DFT results

At the an estimate of Ce³⁺'s light (r²SCAN+U ΔSCF and a learned potential's force constants, scaled to measurement) level, Gd<sub>3</sub>GaO<sub>6</sub> (gadolinium gallium oxide) (Cmc2<sub>1</sub>) shows an estimated Ce³⁺ 5d→4f emission energy of 2.54 eV.